DFT results

According to HSEsol, Pb5ZrTi4O15 in Cmm2 has a calculated bandgap energy of 3.09 eV. According to r2SCAN+rVV10, fibrous red phosphorus in P-1 has a bulk modulus K of 21 GPa. Experiment gives P (A17 orthorhombic, Cmce) a bulk modulus of 29.8 GPa (300 K, high-pressure powder XRD in diamond anvil cell).